Calculated properties

[PBEsol, harmonic] MgAl2H8 in P1: ZPE (PBEsol) = 154.9 meV per atom, S_vib (298 K, PBEsol) = 107 J/(mol K), constant-volume heat capacity at 298 K (PBEsol, harmonic approximation) = 114 J/(mol K); vs measured: MgAl2H8 (P-3m1): heat capacity 136 J/(mol K) (298 K, Calvet microcalorimetry)
[PBEsol, harmonic] ReHfNaH6 in #216: ZPE (PBEsol) = 139.4 meV per atom, S_vib (298 K, PBEsol) = 121.5 J/(mol K)
[PBEsol, harmonic] CsLi3Hg2S4 in I-4m2: ZPE (PBEsol) = 34.5 meV per atom, S_vib (298 K, PBEsol) = 356 J/(mol K), constant-volume heat capacity at 298 K (PBEsol, harmonic approximation) = 229 J/(mol K)
[PBEsol, harmonic] SmBN2 in #166: ZPE (PBEsol) = 89.7 meV per atom, S_vib (298 K, PBEsol) = 77.2 J/(mol K)